DFT results

Q: What does r2SCAN give for trigonal CuNi₃Sr₂Ge₂ in P3m1, no. 156?
A: The atomic volume is 19 Å^3/atom.

Q: What does r2SCAN give for Zr4BN2 in Cmcm?
A: The atomic volume is 14 Å^3/atom.

Task: estimate the r2SCAN+rVV10 result for orthorhombic PuCdBa₂S₅ in Cmc2₁, no. 36.
Answer: atomic volume 27 Å^3/atom

Q: What does r2SCAN+D3(BJ) give for Bi2OS2 in P4/nmm (+3% biaxial strain in the (001) plane)?
A: The atomic volume is 22 Å^3/atom.

Q: What does PBEsol+D3 give for rhombohedral ordered In₀.₅Al₀.₅N in R3m, no. 160 (biaxial ε∥ = +1.6%, (101̄0) plane)?
A: The atomic volume is 13 Å^3/atom.

Task: estimate the r2SCAN result for orthorhombic AgRh₂Ca₆ in Immm, no. 71.
Answer: atomic volume 28 Å^3/atom

Task: estimate the B3LYP result for Nb2C in Pnma.
Answer: atomic volume 14 Å^3/atom

Q: What does GFN1-xTB (tight binding) give for orthorhombic Al₅GaAs₆ in Pmm2, no. 25 (biaxial ε∥ = -1.2%, (001) plane)?
A: The atomic volume is 22 Å^3/atom.

Q: What does MACE-MPA-0 (machine-learned potential) give for Ti4PdAg3 in P4/mmm?
A: The atomic volume is 17 Å^3/atom.

Q: What does r2SCAN give for monoclinic RuWSc₂C₃ in Cm, no. 8?
A: The atomic volume is 13 Å^3/atom.

Task: estimate the r2SCAN result for tetragonal ZnRh₂Ta in I4/mmm, no. 139.
Answer: atomic volume 15 Å^3/atom

Q: What does r2SCAN+rVV10 give for monoclinic Co₆VTiSc₄ in C2/m, no. 12 (remark: doubtful)?
A: The atomic volume is 14 Å^3/atom.

Task: estimate the r2SCAN+rVV10 result for monoclinic NbTi₃As₅ in Cm, no. 8.
Answer: atomic volume 18 Å^3/atom

Q: What does r2SCAN+U give for orthorhombic CeSrO₂Br in Cmc2₁, no. 36?
A: The atomic volume is 23 Å^3/atom.

Task: estimate the r2SCAN result for monoclinic Ga₄Au₇La₃ in C2/m, no. 12.
Answer: atomic volume 21 Å^3/atom

Task: estimate the r2SCAN+rVV10 result for triclinic Sn₂CdSrCl₈ in P1̄, no. 2.
Answer: atomic volume 29 Å^3/atom

Q: What does r2SCAN give for monoclinic ReLi₂NaRb₂O₆ in C2/m, no. 12?
A: The atomic volume is 15 Å^3/atom.

Q: What does r2SCAN give for double perovskite barium manganese tungstate (remark: not the ground state)?
A: The atomic volume is 14 Å^3/atom.

Q: What does r2SCAN give for half-Heusler PtTmSb?
A: The atomic volume is 24 Å^3/atom.

Task: estimate the r2SCAN+rVV10 result for Ba2Ag2ThSe5 in C2/m.
Answer: atomic volume 29 Å^3/atom

Q: What does rev-vdW-DF2 give for TiPtTe4 in P2/m?
A: The atomic volume is 27 Å^3/atom.

Q: What does rVV10 give for monoclinic C₂H₄O₂SSe in Pc, no. 7?
A: The atomic volume is 12 Å^3/atom.
In experiments on it, the volume is 11.87 Å³/atom (173 K, diffraction).

Task: estimate the HSE06 result for rhombohedral Al₂Ga₃N₄Sb in R3m, no. 160.
Answer: atomic volume 14 Å^3/atom

Q: What does r2SCAN+rVV10 give for tetragonal ordered BeGe₀.₅Si₀.₅P₂ in I4̄, no. 82?
A: The atomic volume is 17 Å^3/atom.